Measured properties

Cs2Cu2Sb2Se5 (P-1, Z = 2, diffraction) by measurement -> cell volume V 669 Å³